Calculations on tetragonal HfTi$_{2}$In [P4/mmm, no. 123] with PBEsol+DMFT yield a Sommerfeld parameter γ of 11.472 mJ/(mol K²).
With PBEsol+DMFT, we obtain for the tetragonal RuIrCuAl(1 1 0) surface [P4mm, no. 99] (8.1 Å thick layer) a Sommerfeld parameter γ of 8.616 mJ/(mol K²).
With PBEsol+DMFT, we obtain for MnGe [P213] (-2% biaxial strain in the (111) plane) a Sommerfeld parameter γ of 17.762 mJ/(mol K²). As measured, unstrained MnGe (P213) has a Sommerfeld coefficient of 16 mJ/(mol K²).
Calculations on monoclinic Ni$_{3}$PtCu$_{4}$ [P2/m, no. 10] with PBEsol+DMFT yield a Sommerfeld parameter γ of 28.480 mJ/(mol K²).
With PBEsol+DMFT, we obtain for cubic RhCo$_{7}$ [Fm$\bar{3}$m, no. 225] a Sommerfeld parameter γ of 95.84 mJ/(mol K²).
Calculations on monoclinic VPd$_{2}$NiGe$_{2}$ [P2$_{1}$/m, no. 11] with PBEsol+DMFT yield a Sommerfeld parameter γ of 11.574 mJ/(mol K²).
Calculations on H-phase Ti$_{2}$AlN ([0001]–[11$\bar{2}$0] shear strain: +3.38%) with PBEsol+DMFT yield a Sommerfeld parameter γ of 5.508 mJ/(mol K²). In the lab, unstrained Ti2AlN (MAX phase, P63/mmc) shows a Sommerfeld coefficient of 5.92 mJ/(mol K²) (low-temperature heat capacity).
Calculations on hexagonal FeZn$_{2}$Al$_{6}$ [P$\bar{6}$2m, no. 189] ((0001)-plane biaxial strain: +0.5%) with PBEsol+DMFT yield a Sommerfeld parameter γ of 11.916 mJ/(mol K²).
With PBEsol+DMFT, we obtain for tetragonal Mn$_{2}$FeCo [I$\bar{4}$m2, no. 119] a Sommerfeld parameter γ of 32.704 mJ/(mol K²).
Calculations on ScCoSiC [Pmc21] with PBEsol+DMFT yield a Sommerfeld parameter γ of 6.972 mJ/(mol K²).
With PBEsol+DMFT, we obtain for YFeIn [C2/m] (at 6 GPa) a Sommerfeld parameter γ of 14.028 mJ/(mol K²).
Calculations on the (11-20) surface of CoAuAgSn2 [P3m1] (8.7 Å film) with PBEsol+DMFT yield a Sommerfeld parameter γ of 17.460 mJ/(mol K²).
Calculations on rhombohedral Ti$_{2}$AgAl$_{3}$ [R$\bar{3}$m, no. 166] with PBEsol+DMFT yield a Sommerfeld parameter γ of 20.400 mJ/(mol K²).
With PBEsol+DMFT, we obtain for trigonal NiTi [P31m, no. 157] (-2% strain applied along the [0001] axis) a Sommerfeld parameter γ of 7.626 mJ/(mol K²).
Calculations on monoclinic Sc$_{6}$ZrTiO$_{2}$ [Cm, no. 8] with PBEsol+DMFT yield a Sommerfeld parameter γ of 34.56 mJ/(mol K²).
With PBEsol+DMFT, we obtain for CoB [Pnma] a Sommerfeld parameter γ of 0.612 mJ/(mol K²). When it is measured, the Sommerfeld coefficient is 0.66 mJ/(mol K²).